Electron affinity
- tungsten: 79 kJ/mol
- iron: 15 kJ/mol
- ytterbium: no stable anion
- zirconium: 42 kJ/mol
- thallium: 31 kJ/mol
- lanthanum: 54 kJ/mol